Calculated properties

Within PBE0, 3R-gallium(II) selenide is found to have a calculated smallest valence-to-conduction band gap at the same k-point of 2.519 eV. When it is measured, the band gap is 2.0 eV.